{"compound": "Mg2Si", "space_group": "P4/nmm, No. 129", "method": "HSE", "calculated energy band gap [eV]": 0.00, "measured": "Mg2Si (antifluorite, Fm-3m): band gap 0.77 eV (0 K, indirect)"}
{"compound": "Na4Sm3TmS8", "space_group": "R-3m", "method": "HSE", "remark": "4f levels left out", "calculated energy band gap [eV]": 3.09}
{"compound": "MgC2", "space_group": "P4_2/mnm, No. 136", "system": "-0.75% biaxial strain parallel to (110)", "method": "HSE", "calculated energy band gap [eV]": 3.73}
{"compound": "Cs2SnGe3O9", "space_group": "P6_3/m, No. 176", "method": "HSE", "calculated energy band gap [eV]": 4.68}
{"compound": "Zr2TaC2", "space_group": "C2/c, No. 15", "system": "lattice fixed to that of Ti2TaC2", "method": "HSE", "calculated energy band gap [eV]": 0.00}
{"compound": "Rb2AgVS4", "space_group": "Fddd, No. 70", "method": "GW (G0W0@HSE06)", "calculated energy band gap [eV]": 2.93}
{"compound": "Ca4Ag3Si", "space_group": "R-3m, No. 166", "method": "r²SCAN", "calculated energy band gap [eV]": 0.00}
{"compound": "SiAsSe", "space_group": "Pnna, No. 52", "method": "HSE", "calculated energy band gap [eV]": 2.76}
{"compound": "MoSeI", "space_group": "F-43m", "method": "r²SCAN", "calculated energy band gap [eV]": 1.11}
{"compound": "BaNH", "space_group": "Cmcm, No. 63", "method": "HSE", "calculated energy band gap [eV]": 2.37}
{"compound": "NaSnN", "space_group": "P63mc", "method": "r²SCAN+D3(BJ)", "calculated energy band gap [eV]": 1.60}
{"compound": "Ca2BiRhO6", "space_group": "P2_1/c, No. 14", "method": "HSE", "calculated energy band gap [eV]": 1.47}
{"compound": "Cs2RbCrF6", "space_group": "Fm-3m, No. 225", "method": "HSEsol", "calculated energy band gap [eV]": 5.88}
{"compound": "RbKCdO2", "space_group": "I4mm", "method": "HSE", "calculated energy band gap [eV]": 2.94}
{"compound": "CdP4", "space_group": "P21/c", "system": "on the r2SCAN structure", "method": "an optimally tuned hybrid with spin-orbit coupling", "calculated energy band gap [eV]": 0.97, "measured": "band gap 0.91 eV"}
{"compound": "Co3O5F", "space_group": "Pmn2_1, No. 31", "method": "HSE", "calculated energy band gap [eV]": 0.49}
{"compound": "PbO2", "space_group": "C2/m, No. 12", "method": "PBEsol+D3", "calculated energy band gap [eV]": 0.00, "measured": "PbO2 (β, P42/mnm): optical gap 1.7 eV"}
{"compound": "KBiPdCl6", "space_group": "P312, No. 149", "method": "HSE", "calculated energy band gap [eV]": 2.70}
{"compound": "LaPbO2Br", "space_group": "I4mm, No. 107", "system": "under biaxial strain of +2% in the (001) plane, other dimensions fixed", "method": "r²SCANh", "calculated energy band gap [eV]": 3.89}
{"compound": "Cs2Y2USe6", "space_group": "C2/m, No. 12", "method": "HSE", "calculated energy band gap [eV]": 2.53}
{"compound": "CeIrH6", "space_group": "R-3m", "method": "r²SCAN", "calculated energy band gap [eV]": 0.91}
{"compound": "Cr3Si-type Ti3Pt", "system": "+1% biaxial strain parallel to (111)", "method": "GGA-PBEsol", "calculated energy band gap [eV]": 0.00, "measured": "unstrained Ti3Pt (Pm-3n): band gap 0 eV (a metal, no gap)"}
{"compound": "KRhGeS4", "space_group": "Imma, No. 74", "method": "LC-ωPBE", "calculated energy band gap [eV]": 5.57}
{"compound": "Zr2NiPtSn2", "space_group": "Pm, No. 6", "method": "r²SCAN", "calculated energy band gap [eV]": 0.55}